Experimental results

## TaReSi (orthorhombic TiFeSi type, Ima2, 36 atoms per cell, 300 K, powder XRD)
Lab-measured results
cell volume: 537 Å³

## Nb5Ge3 (hexagonal, P63/mcm, 16 atoms per cell, impurity phase in Nb3Ge sample)
Lab-measured results
cell volume: 270 Å³

## Rb3Sb (Na3As type, P63/mmc, Z = 2)
Lab-measured results
cell volume: 382 Å³

## K2NaFeF6 (elpasolite, Fm-3m, 40 atoms per cell, X-ray diffraction)
Lab-measured results
cell volume: 577 Å³

## Eu2In4Au3 (P-62m, Z = 4, diffraction)
Lab-measured results
cell volume: 874 Å³

## CuO (C2/c, Z = 4, diffraction)
Lab-measured results
cell volume: 81 Å³

## C16H12CdN10O6 (P-1, 45 atoms per cell, 293 K, diffraction)
Lab-measured results
cell volume: 513 Å³

## Y3Al2 (P42/mnm, Z = 4)
Lab-measured results
cell volume: 519 Å³